Computed values

## Ni2IrSn (P4/mmm)
DFT (r2SCAN) results
formation energy: -0.09 eV per atom

## NbPd4Pt4 (I4/mmm)
DFT (r2SCAN) results
quadrupole coupling size (Pd): 68.7 MHz
highest NQR line (Pd): 20.1 MHz

## Ag2PdF4 (I4/mmm)
DFT (r2SCAN) results
computed least direct gap: 2.09 eV

## C10H16CoN2O4S4 (P2_1/c)
r2SCAN+rVV10 results
other spins edge below the valence band top: 0.16 eV
other spins edge above the conduction band bottom: 1.02 eV

## KTe (Pbam), -2.4% biaxial strain in the (001) plane
DFT (r2SCAN) results
lowest optical phonon at the zone centre (negative if imaginary): 26.96 cm⁻¹
mean electronic relative permittivity: 6.673
long-wavelength refractive index (mean over directions): 2.583

## YScRh2Te2 (I-42d)
hybrid DFT (HSE06) results
computed band gap: 1.02 eV

## Y2MgIr4Ge3 (P-4m2)
DFT (r2SCAN) results
formation energy: -0.80 eV per atom

## orthorhombic BaCu2Se2
DFT (PBEsol) results
volume: 21.0 Å³ per atom
lab value: volume 21.75 Å³/atom (diffraction)

## BIBO (BiB3O6), holes in the valence band
r2SCAN + SOC results
highest power factor over relaxation time (300 K): 8.7 ×10¹⁰ W/(m K² s)
highest power factor over relaxation time (600 K): 18 ×10¹⁰ W/(m K² s)
highest power factor over relaxation time (900 K): 27 ×10¹⁰ W/(m K² s)

## AlSb/Ga0.25Al0.75Sb heterojunction, strained to GaSb (001)
HSE06 + SOC results
electron barrier from the first layer into the second: 0.011 eV
hole barrier from the first layer into the second: -0.116 eV
computed first layer's gap: 1.456 eV
computed second layer's gap: 1.350 eV

## Pt3Al (Pm-3m), +1.6% biaxial strain in the (110) plane
DFT (r2SCAN) results
remark: without LO-TO splitting
highest zone-center phonon: 209 cm⁻¹

## In3Al5N8 (Cm), Pb substituting for In (site 3 of 3), 1 in 9
hybrid DFT (HSE06) results
computed widest gap near the Fermi level: 2.289 eV
computed gap between filled and empty levels: 0.000 eV

## CsCl-type TiIr
DFT (r2SCAN) results
electrons per atom (filled shells, Ti 3d): 2.8
band centre from the Fermi level (filled shells, Ti 3d): -3.23 eV
electrons per atom (filled shells, Ir 5d): 8.0
band centre from the Fermi level (filled shells, Ir 5d): -4.04 eV

## BiGeF7 (P21)
DFT (r2SCAN) results
rms displacement at 298 K (Bi, a): 0.085 Å
rms displacement at 298 K (Bi, b): 0.085 Å
rms displacement at 298 K (Bi, c): 0.080 Å
rms displacement at 298 K (Ge, a): 0.079 Å
rms displacement at 298 K (Ge, b): 0.082 Å
rms displacement at 298 K (Ge, c): 0.075 Å

## β-ammonium carbamate (NH4CH2O2N)
r2SCAN+rVV10 results
energy above hull: 0.0 meV/atom
cohesive energy: 4.10 eV/atom
density: 1.54 g/cm³

## Cs2ZnI4 (Pnma)
r2SCAN+rVV10 results
energy above hull: 0.0 meV/atom
cohesive energy: 2.65 eV/atom
density: 4.41 g/cm³
formation energy with spin-orbit coupling: -1.343 eV/atom

## La2Zn2In (P4/mbm)
DFT (r2SCAN) results
electrons per atom (filled shells, In 5s): 1.3
band centre from the Fermi level (filled shells, In 5s): -5.40 eV
electrons per atom (filled shells, In 5p): 2.7
band centre from the Fermi level (filled shells, In 5p): -1.63 eV

## Sc5Hf (Amm2)
DFT (r2SCAN) results
plasma frequency: 2.78 eV
rms Fermi velocity: 2.59 ×10⁵ m/s
resistivity times mean free path: 17.5 ×10⁻¹⁶ Ω m²
lowest plasma frequency: 2.08 eV
highest plasma frequency: 3.41 eV
resistivity times mean free path along best axis: 11.7 ×10⁻¹⁶ Ω m²

## ThNi2Ge2 (001) (I4/mmm), no spin
DFT (r2SCAN) results
surface energy: 1.60 J/m²

## Na2BiIO6 (P2_1/c)
DFT (r2SCAN) results
computed least direct gap with spin-orbit coupling: 2.42 eV

## Sr2LaFeO6 (Fm-3m), on the lattice of Ba2LaFeO6
DFT (r2SCAN) results
computed band gap: 1.05 eV

## Ca3PtO6 (R-3)
DFT (r2SCAN) results
remark: metallic, and in good metals electrons carry most of the heat
bulk over shear modulus: 2.78
longitudinal sound speed: 5.81 km/s
transverse sound speed: 2.87 km/s
mean sound speed: 3.22 km/s
Debye temperature: 399 K
minimum lattice thermal conductivity: 1.1 W/(m K)

## TmPd2Si (Pnma)
DFT (r2SCAN) results
interband ε2 (0.5 eV): 46
interband ε2 (0.75 eV): 35
interband ε2 (1 eV): 27
interband ε2 (1.25 eV): 27
interband ε2 (1.5 eV): 27
interband ε2 (2 eV): 23

## F-43m SiGe(110) on Pn-3m Ag2O(110)
r2SCAN+rVV10 results
work of separation: 2.80 J/m²
shortest distance across: 1.60 Å
interface dipole: 0.32 eV

## CoAl3 (Pnma)
DFT (r2SCAN) results
permittivity at 633 nm (ε1): 8.7
permittivity at 633 nm (ε2): 18

## CoSb3C8N8H20F24 (P1)
r2SCAN+rVV10 results
volume: 10.4 Å³ per atom

## ScCa2BiO6 (R3), +3.38% shear strain between [0001] and [11-20]
G0W0+BSE results
binding energy of the lowest direct exciton: 0.913 eV
energy of the lowest bright exciton: 3.872 eV
refractive index at 589 nm with excitons: 2.090

## Mn3Sb2 (R-3m)
DFT (r2SCAN) results
magnetic moment: 0.00 μB per atom

## Sr3Ga2O6 (I4/mmm)
G₀W₀@r2SCAN results
computed band gap by G0W0: 3.41 eV

## Rb2SrCd2Te4 (C2/m)
r2SCAN+rVV10 results
electron density of states mass: 0.34 m_e
effective density of conduction states at 300 K: 4.9e+18 per cm³
distance to the next conduction band: 0.14 eV
hole mass: 0.85 m_e
hole density of states mass: 2.3 m_e
effective density of valence states at 300 K: 8.5e+19 per cm³

## AlVCl4I2 (C2/m)
hybrid DFT (HSE06) results
remark: doubtful
electron effective mass: 5.40 electron masses

## Hf2SbTe2 (P2_1/m)
r2SCAN+rVV10 results
nearest neighbours (Hf–Te): 2.85 Å
nearest neighbours (Hf–Sb): 2.90 Å